Calculated properties

TaCrMn (Imma) | r2SCAN | Mn spin moment magnitude (with SOC) 2.14 μB
La2Rh4ZnGa3 (P-4m2) | r2SCAN | density of states within about 0.4 eV of the Fermi energy 0.464 states/eV per atom
CaMgAg4Ga2 (R-3m) | r2SCAN | real part of the dielectric constant at a wavelength of 633 nm -14 | imaginary part of the dielectric constant at a wavelength of 633 nm 14
BaGeTeO6 (P-6c2), 600 K | r2SCAN | frequency ω at which the normalized cumulative κL of 100 nm grains reaches 50% 81 cm-1 | frequency ω at which the normalized cumulative κL of 100 nm grains reaches 90% 300 cm-1
Bi2TeO6 (Cmce) | DD-RSH-CAM | calculated DD-RSH-CAM band gap 3.82 eV
calcium thiogallate (Fddd) | r2SCAN | phonon free energy Fph(50 K) 40 meV/atom | phonon free energy Fph(100 K) 37 meV/atom | phonon free energy Fph(200 K) 22 meV/atom | phonon free energy Fph(298 K) -4 meV/atom | phonon free energy Fph(600 K) -122 meV/atom | phonon free energy Fph(1000 K) -338 meV/atom
MgCdHgTe3 (P-4m2) | PET-OMAD-S (machine-learned potential) | softest optical mode frequency at q = 0 (negative if unstable) 14.61 cm-1 | direction-averaged lattice contribution to the thermal conductivity at 300 K 1.025 W m-1 K-1 | in-plane (⊥ c) lattice thermal conductivity at 300 K 1.147 W m-1 K-1 | κL,c(300 K) 0.780 W m-1 K-1 | direction-averaged lattice contribution to the thermal conductivity at 300 K with every element isotopically pure 1.032 W m-1 K-1
TiTaMnFe (P4mm) | r2SCAN | titanium site moment -0.20 μB | tantalum site moment -0.11 μB | manganese site moment -0.07 μB | iron site moment 0.79 μB
Sr2ZnAl2 (C2/m) | r2SCAN | real part of the dielectric constant at a wavelength of 633 nm -3.4 | imaginary part of the dielectric constant at a wavelength of 633 nm 16
MnFe8 (I4/mmm) | r2SCAN | logarithmic volume derivative of the magnetic moment 0.71 | bulk modulus (K) 155 GPa
δ-AuSn | LAK | density of states within about 0.2 eV of the Fermi energy 0.327 states/eV per atom | mean Fermi velocity ⟨vF⟩ 12.03 10⁵ m/s
sodium aluminum hexahydride (P21/c) | r2SCAN | Froehlich coupling parameter of the electron polaron 1.86 | polaron binding energy E_pol (electron) 177 meV | electron effective mass including polaronic renormalisation 0.64 mₑ | hole Fröhlich coupling constant 4.13 | binding energy of the hole polaron 405 meV | h⁺ polaron eff. mass 6.3 mₑ
Zn2GeSiN4 (I-4) | r2SCAN with HSE06 band edges | p-type pinning energy E_pin(p) − E_VBM 1.44 eV | depth of the n-type pinning level below EC 0.46 eV
Cs3CaGe2Br9 (P-3m1) | r2SCAN+rVV10 | bromine 4p band centre (filled states only, valence band top at zero) -2.37 eV
Sc2RhPt (P4/mmm) | MACE-MPA-0 (machine-learned potential) (remark: without LO-TO splitting) | highest optical phonon frequency at Γ 260 cm-1
Na2SiN2 (C2/m), in the Na2CN2 lattice | GAM | softest optical mode frequency at q = 0 (negative if unstable) -26.66 cm-1 | orientationally averaged electronic relative permittivity εr,∞ 4.248 | orientationally averaged refractive index in the long-wavelength limit 2.061
Sr2MnGaTe5 (Cmc21) | r2SCAN+rVV10 | elastic stiffness C44 10.0 GPa | elastic stiffness C55 20.9 GPa | elastic stiffness C66 16.6 GPa
amorphous Al47Si37Y16 oxynitride with 5% N | a learned potential | dens. 3.076 g/cc | atomic number density ρ0 77.218 atoms/nm³ | mean cationic coordination number 4.547
Sr2BiScO6 (R-3) | r2SCAN shifted to the HSE06 gap | static index of refraction (electronic only) 2.01 | electronic dielectric constant 4.05 | optical constant n at 589 nm 2.07 | long-wavelength birefringence 0.027 | optical anisotropy Δn (589 nm) 0.026 | Abbe value 25
Y5Ge3 (P63/mcm) | r2SCAN | absorption cross section per unit volume of a small sphere in water from 400 to 700 nm 14 μm²/μm³ | absorption cross section per unit volume of a small sphere in water from 700 to 1350 nm 4.5 μm²/μm³
R3m MoS2(0001) on Cmc21 Mg2PN3(100) | r2SCAN+rVV10 with HSE06 band edges | barrier height for holes going from MoS2 to Mg2PN3 -0.460 eV | barrier height for electrons going from Mg2PN3 to MoS2 -4.20 eV
Y3TaO7 (P-1), P atom occupying an O lattice site (PO) (site 1 of 7), 1/28 substitution | MACE-MPA-0 (machine-learned potential) | substitution energy E_sub 6.39 eV
NaAgSn2F10·2H2O (C2/m) | r2SCAN | modulus of rigidity 10 GPa | Young's modulus E 25 GPa
CdZnO2 (Pna21), In atom occupying a Cd lattice site (InCd), under the most favorable growth conditions for the defect | r2SCAN with HSE06 band edges (remark: Its formation energy is below zero at every Fermi level, so either the crystal takes up this defect in bulk, or a competing phase that would limit it isn't listed) | energy of formation for net charge +1 with the electron chemical potential at the VBM -1.96 eV | energy of formation for net charge 0 with the electron chemical potential at the VBM -0.38 eV
Pt2CuAl (P4/mmm), neutral antisite Al on the Pt sublattice (AlPt), periodic cell with 32 atoms | BEEF-vdW | density of states within about 0.4 eV of the Fermi energy 0.259 states/eV per atom
NaMnInBr4 (P21/m) | r2SCAN+U+rVV10 | conduction-band effective mass 1.10 mₑ
Heusler NbCo2Al (Fm-3m) | r2SCAN | unit-cell parameter a 5.935 Å | crystallographic density Dx 7.553 g/cc | mean nearest-neighbour distance 2.570 Å | minimum first-shell coordination distance d_min of Nb 2.570 Å | distance from niobium to the furthest atom in its first coordination sphere 2.570 Å [lab value: a = 5.935 Å]
Er2NCl3 (C2/m) | r2SCAN+rVV10 shifted to the HSE06 gap | static index of refraction (electronic only) 1.99 | electronic dielectric constant 3.97 | optical constant n at 589 nm 2.04 | long-wavelength birefringence 0.054 | optical anisotropy Δn (589 nm) 0.061 | Abbe value 29
KAgTeCl6 (P312) | r2SCAN+rVV10 | conduction-band effective mass 2.00 mₑ
Ni6AlSi (P4/mmm) | r2SCAN | Wulff shape elongation 1 | flatness of the Wulff polyhedron 1 | weighted surface energy of the Wulff shape 2.24 J/m² | energy of formation for a particle 5 nanometres in size -0.239 eV per atom | Wadell sphericity of the Wulff polyhedron 0.93
CaS2O6 (R3) | r2SCAN+rVV10 | conduction-band effective mass 0.98 mₑ
Ba2SbS3 (Immm) | r2SCAN+rVV10 | shortest Sb–S bond length 2.58 Å | shortest Ba–S bond length 3.11 Å